First-principles data

With HISS, we obtain for AlZn3 (C2/m) (-2% biaxial strain in the (010) plane) (remark: doubtful: the k-mesh, or the interpolation on it, may be too coarse) a mean atomic volume of 15.4 Å³/atom.
With r2SCAN+rVV10, we obtain for Pb(NH3)2Cl2 (C2/m) a mean atomic volume of 15.2 Å³/atom.
Calculations on InAgIrLa2 (P21/m) with r2SCAN yield a mean atomic volume of 26.4 Å³/atom.
With r2SCAN+D4, we obtain for Mn2BaSb2 (I4/mmm) a mean atomic volume of 27.7 Å³/atom.
Calculations on Zr3Y (Pmmn) with r2SCAN yield a mean atomic volume of 25.4 Å³/atom.
Calculations on BiSn3In (P21/m) with r2SCAN+rVV10 yield a mean atomic volume of 28.8 Å³/atom.
Calculations on AlS (P63/mmc) (at 1.5 GPa) with r2SCAN+D3(BJ) yield a mean atomic volume of 20.8 Å³/atom.
Calculations on aluminum orthovanadate (F-43m) with BLYP+U yield a mean atomic volume of 21.8 Å³/atom.
Calculations on Cu5Ir2 (R-3m) with PBEsol yield a mean atomic volume of 12.4 Å³/atom.
With HSE06, we obtain for Sn2GeTeSe3 (Cm) a mean atomic volume of 27.2 Å³/atom.
With r2SCAN, we obtain for Ni13Nd3B2 (P6/mmm) a mean atomic volume of 13.0 Å³/atom. Experimentally, it has a volume of 13.14 Å³/atom (diffraction).
Calculations on Cu3GaLa2O6 (C2/m) with r2SCAN yield a mean atomic volume of 15.4 Å³/atom.
With PBEsol, we obtain for Al3NiMn2 (P4/mmm) a mean atomic volume of 12.3 Å³/atom.
With r2SCAN, we obtain for Ni7Sc3Si4 (C2/m) a mean atomic volume of 13.2 Å³/atom.
Calculations on CsGeBiBr6 (P312) with PBEsol yield a mean atomic volume of 40.7 Å³/atom.
Calculations on Ta2Te3S (P-6m2) with r2SCAN+rVV10 yield a mean atomic volume of 25.3 Å³/atom.
With SOGGA11, we obtain for Sn3SiGe4 (P-43m) a mean atomic volume of 26.6 Å³/atom.
With r2SCAN, we obtain for Ta3H2 (C2/m) a mean atomic volume of 11.8 Å³/atom.
With r2SCAN+rVV10, we obtain for SnPb5Cl12 (C2/m) a mean atomic volume of 29.9 Å³/atom.
Calculations on PbTe3 (P4/nmm) with r2SCAN+rVV10 yield a mean atomic volume of 32.9 Å³/atom.
With r2SCAN, we obtain for Ag2SrBaO4 (P4/mmm) a mean atomic volume of 15.8 Å³/atom.
With r2SCAN, we obtain for Au2RhSr3 (Pnma) a mean atomic volume of 28.8 Å³/atom.
With r2SCAN, we obtain for RhScSrS4 (P21/m) a mean atomic volume of 22.4 Å³/atom.
Calculations on CoPtNi2Si4 (Amm2) (Amm2 order with 50% unlike pairs) with PBEsol (remark: doubtful: it relaxed to a cell whose proportions differ from the given one's by over 8%) yield a mean atomic volume of 11.9 Å³/atom.